Calculated properties

compound & space group & case & theory & remark & result & observed \\
\hline
2H-SnS2 & P-3m1 & on the r2SCAN+rVV10 structure & r2SCAN+rVV10 with independent particles and r2SCAN+rVV10's gap, at long wavelengths & - & optical refractive index 2.75; birefringence magnitude 0.128 & refractive index 2.85 (in the basal plane), size of the birefringence 0.69 (CdI2 type, single crystal, at 690 nm) \\
zirconium(IV) sulfide (ZrS$_{2}$) & P$\bar{3}$m1, No. 164 & - & vdW-DF-cx & - & enthalpy of formation -1.62 eV per atom & formation enthalpy -577.4 kJ/mol (hexagonal, 298 K) \\
C17H15NO4 & P1 & - & r2SCAN+rVV10 & - & average volume per atom 9.2 Å³ per atom & volume 10.02 Å³/atom (293 K, diffraction) \\
BaSrPH & P21/c & - & a fit to the RPA's screening (on r2SCAN's bands) & - & reciprocal screening length 1.17 Å⁻¹ & - \\
LaInO$_{3}$/BaZr$_{0.25}$Ti$_{0.75}$O$_{3}$ heterojunction, (001) orientation, at the in-plane lattice constant of Ba$_{0.5}$Pb$_{0.5}$SnO$_{3}$ & - & - & a dielectric-dependent hybrid + spin-orbit coupling & - & valence band lineup (LaInO$_{3}$ measured from BaZr$_{0.25}$Ti$_{0.75}$O$_{3}$) -0.046 eV; theoretical band gap of LaInO$_{3}$ 4.824 eV; theoretical band gap of BaZr$_{0.25}$Ti$_{0.75}$O$_{3}$ 3.325 eV & - \\
Ge6SSeTe4 & Cm, No. 8 & - & PBEsol & without LO-TO splitting & ω$_{max}$(Γ) 263 cm-1 & - \\
delafossite copper(I) gallium oxide & - & - & revPBE+D3 & - & enthalpy of formation -1.22 eV per atom & - \\
calcium metaniobate (CaNb$_{2}$O$_{6}$) & C2/m, No. 12 & - & HSE06 & - & separation of the closest pair of atoms 1.793 angstrom & - \\
F$_{6}$KLi$_{2}$Rh & C2/c, No. 15 & - & HSE06 & - & theoretical bandgap 4.55 eV & - \\
As$_{2}$Rb$_{2}$Sn & Ibam, No. 72 & 300 K & r2SCAN+rVV10 & - & a-axis lattice thermal conductivity of a single 100 nm grain 0.56 W/m·K; lattice thermal conductivity κ$_{L}$ of an individual 100 nm crystallite along the b axis 0.49 W/m·K; lattice thermal conductivity along the c axis within a single 100 nm grain 1.2 W/m·K & - \\
CNTi$_{3}$Zn & P$\bar{3}$m1, No. 164 & - & r²SCAN & - & interband ε$_{2}$ averaged over 800–2500 nm 38 & - \\
RuCo4NiGa2 & R-3m & - & r²SCAN & - & magnetic moment per atom 1.00 Bohr magnetons per atom & - \\
RbS$_{2}$Tl & P$\bar{6}$m2, No. 187 & - & PBEsol & - & average volume per atom 30.7 Å³ per atom & - \\
Ca$_{3}$MgZn$_{3}$ & P2$_{1}$/m, No. 11 & - & r²SCAN & - & unscreened Drude plasma energy 3.55 eV; smallest eigenvalue of the unscreened plasma frequency tensor 2.96 eV; lowest plasmon energy 10.33 eV; Q$_{LSP}$ (−ε′/ε″) at 633 nm 1.4; total solar absorptance of an opaque surface 26 %; VLT (10 nm film) 44 % & - \\
Zn2V3O8 & P1 & - & r2SCAN+U & - & mean Bader charge on zinc atoms 1.39 e; mean Bader charge on vanadium atoms 2.19 e; mean Bader charge on oxygen atoms -1.17 e & - \\
Mg2CdZnO4 & I-42m & Al on Zn's site & HSE06 & further charges may be stable & transition level ε(0/+1) measured from the VBM 2.92 eV; transition level ε(0/+1) measured down from the CBM 0.07 eV & - \\
Fe$_{2}$I$_{8}$Pb & C2/m, No. 12 & - & r2SCAN+U+rVV10 & - & magnetic moment per atom 0.00 Bohr magnetons per atom & - \\
As$_{4}$Cu$_{2}$Mg$_{2}$Sr$_{3}$ & P$\bar{3}$m1, No. 164 & 300 K & r²SCAN & - & cubic force at classical thermal amplitudes (% of harmonic) 20; percentage share of four-phonon interactions in the scattering of heat-conducting phonons 7; coherence contribution to lattice thermal conductivity in percent 4 & - \\
Nb$_{4}$TaTi$_{4}$ & Fmm2, No. 42 & - & PBEsol & - & average volume per atom 17.0 Å³ per atom & - \\
Mg$_{4}$Se$_{6}$Sn & Cc, No. 9 & Sb at the Sn position & r2SCAN+rVV10 with HSE06 band edges & further charges may be stable & emission linewidth at 300 K for hole capture by the -1 charge state 0.43 eV & - \\
MnSe$_{4}$Ti & C2/m, No. 12 & - & PBEsol+DMFT & - & long-time d-shell moment in the paramagnet (maximum over sites) 3.129 Bohr magnetons; max. d-shell μ$_{inst}$ 3.368 Bohr magnetons & - \\
weberite CuF$_{7}$InNa$_{2}$ & - & - & r²SCAN & - & spacing between the uppermost valence band and the next one of like spin 0.00 eV & - \\
As$_{2}$Ca & Pnma, No. 62 & - & r²SCAN & - & interband contribution to ε$_{2}$ at 3 eV 16; interband contribution to ε$_{2}$ at 5 eV 11 & - \\
PaRhAl5 & P4/mmm & - & r²SCAN & - & average volume per atom 18.2 Å³ per atom & - \\